DFT results

compound & space group & theory & Mn²⁺ emission energy [eV] \\
\hline
Sr₅CaAl₂O₈F₂ & Fmm2 & a hybrid's calculation of manganese's light (HSE06 ΔSCF on r2SCAN+U's structure, scaled to measurement) & 1.838 \\